Simulation summary

GGA-PBEsol run on GaAl3BAs5 (Imm2) finished: incompressibility = 79 GPa
r²SCAN run on orthorhombic Ti3Sn7O20 (Cmmm, no. 65) finished: mean atomic volume = 12 Å3/atom
r²SCAN run on LiSc(CN2)2 (Pbcn) finished: calculated minimum direct energy gap = 3.29 eV
GGA-PBEsol run on monoclinic Cu2As2O7 (C2/m, no. 12), +1.6% uniaxial strain parallel to [001] finished: mean atomic volume = 13 Å3/atom [experiment: unstrained Cu2As2O7 (C2/c): volume 12.40 Å³/atom (293 K, diffraction)]